LuOsPd in P3m1 by r2SCAN meta-GGA => V/N 17.6 Å3/atom
wolframite-type NiMoO4 in P2/c, -2.4% uniaxial strain along [100] by DFT (PBEsol) (remark: not the ground state) => largest on-site spin moment 1.467 Bohr magnetons, strain energy Es 2.826 meV per atom, uniaxial normal stress (compression negative) -3.660 GPa [measured: unstrained NiMoO4 (C2/m): ordered moment = 1.62 μB (for Ni, 1.5 K, neutron powder diffraction)]
BaSrZn3 in Cmcm by r²SCAN+rVV10 => Fermi-level DOS projected onto Ba 5d orbitals (per eV per Ba atom) 1.31, Fermi-level DOS projected onto Sr 4d orbitals (per eV per Sr atom) 0.93, Fermi-level DOS projected onto Zn 3d orbitals (per eV per Zn atom) 0.007
monoclinic MgCdZn₃SSe₄ in Cm, #8 by DFT (PBEsol) => K0 60 GPa
Y2Mo3O12 in P-1 by r2SCAN meta-GGA => magnetization M 0.00 μ_B/atom
tetragonal YAgAu in I4mm, #107 by r2SCAN meta-GGA => real part of the dielectric function at 633 nm 0.77, Im(ε) at 633 nm 21
orthorhombic LaMoO₄ (110) surface in Cmcm, #63, outermost layer 2 O, subsurface Mo, from the bulk band edges by HSE06 hybrid DFT => valence band maximum below the vacuum level 5.32 eV
monoclinic W₂TeSeS₂ in Cm, #8 by r²SCAN+rVV10 => shear modulus 33 GPa, Young's modulus E 82 GPa